Simulation summary

vaterite-type YBO3 (C2/c) was studied in diffusion Monte Carlo on cohesion (with LDA's fixed nodes, against r2SCAN), where its diffusion Monte Carlo correction to the cohesive energy equals 0.11 eV/atom. KNaNi2O4 (Cmcm) was studied in r2SCAN+U, where its crystal density equals 4.69 g/cc. Within r2SCAN+rVV10, BaHI (P4/nmm, tetragonal) is found to have a magnetic moment of 0.00 μ_B/atom. CsSnTaS5 (P1) was studied in r2SCAN+rVV10, where its lowest zone-centre optical mode frequency equals 36 1/cm and its highest optical phonon frequency for q → 0 including the nonanalytic term equals 450 1/cm. Within DFT (r2SCAN), Zr₂WMo₃ (R3̄m, rhombohedral) is found to have a crystal density of 9.87 g/cc, a decomposition energy ΔE_d (compound minus competing phases) of 3 meV atom⁻¹, a cohesive energy of 6.17 eV/atom and a DOS(E_F) of 0.48 per eV per atom. cubic BAs (F4̄3m, cubic) was studied in GW (G0W0 from PBE), where its computed VBM–CBM gap equals 1.78 eV. When it is measured, the band gap is 1.8 eV (approximate value). TlBiOF₂ (P4/nmm, tetragonal) was studied in vdW-DF-cx, where its magnetic moment equals 0.00 μ_B/atom. RbRuHgAs (P4/nmm, tetragonal) was studied in DFT (PBEsol), where its formation energy per atom equals -0.30 eV/atom. Cd(OH)₂ (Cm, monoclinic) was studied in r2SCAN+D3, where its computed minimum vertical gap between the valence and conduction bands equals 2.42 eV. Within hybrid DFT (HSE06), YAlN2 (P4/nmm) is found to have a formation energy per atom of -1.40 eV/atom. A two-dimensional (2D) nanosheet of WAsBr (P6₃mc, hexagonal) (2 layers thick) was studied in rev-vdW-DF2, where its cleaving energy equals 0.70 J/m2. Within DFT (r2SCAN), Ni3Ge (Pm-3m) (on the lattice of Ni3Sn) (remark: doubtful: the average over energy may be far from the value at the Fermi level itself, and can even change the other way) is found to have a DOS within ~0.2 eV of E_F of 0.621 states/eV per atom. LiTi5N6 (C2/m) was studied in r2SCAN, from the optical spectrum, where its free-carrier plasma frequency ω_p equals 4.97 eV. NaTaF₆ (I4/m, tetragonal) was studied in r2SCAN0, where its magnetic moment equals 0.00 μ_B/atom. Within PBEsol, with HSE06's band energies, BaGaSbO (Pmn21) (carriers: holes) is found to have a full-matrix-element hole mobility along the axis where it is largest of 200 cm2/V·s, a weighted hole mobility μ(m*_DOS/m_e)^(3/2) of 110 cm2/V·s, a hole momentum relaxation time of 15 fs, a p-type Seebeck coefficient magnitude predicted by that model for 10¹⁸ carriers/cm³ of 460 μV/K, a relative contribution of acoustic modes to the resistivity of holes, to the nearest 5% of 0.0 % and a m*_DOS,h (HSE06 bands) of 1.14 m_0. LiAgFeO₂ (C2/c, monoclinic) was studied in PBE+U, where its largest local magnetic moment (spin contribution) equals 3.710 μB. KHCO₃ (P1, triclinic) was studied in hybrid DFT (HSE06), where its computed VBM–CBM gap equals 6.89 eV. YZn₂In (Fm3̄m, cubic) was studied in DFT (r2SCAN), where its bulk elastic modulus equals 70 GPa. Within a learned potential, La₅DyAl₂ (Amm2, orthorhombic) (pair: Dy La) is found to have a lowest energy to swap two atoms with a machine-learned force field (MLFF-optimized cells, not reoptimized by DFT) of -0.07 eV and an energy above the parent crystal of the most favorable other chemical ordering, from a machine-learning interatomic potential in cells optimized by it and not by DFT (smallest cells, or any if clearly below the parent) of -4 meV atom⁻¹. SmOsSi₃ (I4mm, tetragonal) was studied in DFT (PBE), where its shear modulus equals 62 GPa and its tensile modulus equals 159 GPa. NbAs (P6₃/mmc, hexagonal) was studied in DFT (PBEsol), where its θ_D^el equals 364.6 K. Experiment gives NbAs (Weyl semimetal phase, I41md) a Debye temperature of 450 K (single crystal, calorimetric, thermal relaxation calorimetry). TlSbTe2 (P-1) was studied in r2SCAN+rVV10, where its crystal density equals 7.15 g/cc, its decomposition energy ΔE_d (compound minus competing phases) equals 33 meV atom⁻¹ and its cohesive energy equals 2.75 eV/atom. Experimentally, TlSbTe2 (R-3m) has a density of 7.34 g/cm³ (X-ray density). Within DFT (PBE), BaLaScO₄ (Cmc2₁, orthorhombic) is found to have a crystal density of 5.74 g/cc, a decomposition energy ΔE_d (compound minus competing phases) of 47 meV atom⁻¹ and a cohesive energy of 6.46 eV/atom. Td-TaIrTe₄ was studied in r2SCAN+rVV10, where its magnetic moment equals 0.00 μ_B/atom. Within PBE+D3(BJ), Mg4H5F3 (Imm2) is found to have a computed VBM–CBM gap of 4.42 eV. Within PBE0@PBE, SnO₂ (I4̄2d, tetragonal) is found to have a computed minimum direct band gap of 4.678 eV. As measured, SnO2 (P42/mnm) has a band gap of 3.6 eV (0 K). LiCa₂ScC₄ (Immm, orthorhombic) was studied in DFT (r2SCAN), where its magnetic moment equals 0.00 μ_B/atom. dhcp La was studied in PET-OMAD-S (machine-learned potential) (remark: doubtful: it relaxed to a cell whose proportions differ from the given one's by over 8%), where its lowest zone-center optical phonon frequency (negative if imaginary) equals -40.13 1/cm. Ba3Mn4Ni2P6 (Fmmm) was studied in DFT (r2SCAN), where its formation energy per atom equals -0.94 eV/atom. Cs₂HfO₃ (Cmcm, orthorhombic) was studied in hybrid DFT (HSE06), where its mean atomic volume equals 21.7 A^3/atom. KRhS₂ (R3̄m, rhombohedral) was studied in DFT (PBE), where its mean atomic volume equals 20.3 A^3/atom. GeCSi₆(0 1 0) surface (Cm, monoclinic) (thickness t = 3.7 Å) was studied in MACE-MPA-0 (machine-learned potential), where its surface energy equals 0.89 J/m2.